First-principles data

hexagonal Ba12Cl5F19 (P-62m, No. 189)
functional: r²SCAN
density ρ: 4.96 g cm⁻³
energy above the lowest-energy combination of other phases: 5 meV/atom
atomisation energy per atom: 5.27 eV/atom

rhombohedral Y2Se3 (R-3m, No. 166), atomically thin sheet, 2-layer
functional: HSE03
calculated minimum direct band gap: 2.971 eV

half-Heusler LiZnAs
functional: r²SCAN+D3(BJ)
calculated minimum direct band gap: 1.339 eV
lab value: band gap 1.5 eV (direct)

rhombohedral Lu3Os7B2 (R-3m, No. 166)
functional: GGA-PBE
mean atomic volume: 16 A^3/atom

tetragonal LuCu2Si2 (I4/mmm, No. 139)
functional: GGA-PBEsol
electrical resistivity at 300 K: 9 uOhm cm

tetragonal Tl2Mn3Se4 (P4_2/mcm, No. 132)
functional: r²SCAN
mean atomic volume: 26 A^3/atom

Zr2SBr2 (R-3m)
functional: GGA-PBE
magnetization M: 0.0 μB/atom

cubic Li6Au7Al16 (Fm-3m, No. 225), wavelength: 633, thickness: 10
functional: PBEsol, from the optical spectrum
Drude plasma energy ħω_p: 3.13 eV

thortveitite-type In2Ge2O7 (C2/m, No. 12)
functional: GGA-PBE
mean atomic volume: 13 A^3/atom
lab value: volume 12.73 Å³/atom (300 K, diffraction)

tetragonal SrHfN2 (P4/nmm, No. 129)
functional: GGA-PBE
mean atomic volume: 17 A^3/atom

trigonal InB2N2P (P3m1, No. 156)
functional: r²SCAN+SOC
directionally averaged hole effective mass (harmonic mean): 0.353 m_0

Cs3CuCl5 (P-1)
functional: r²SCAN+rVV10
density ρ: 3.86 g cm⁻³
energy above the lowest-energy combination of other phases: 54 meV/atom
atomisation energy per atom: 3.26 eV/atom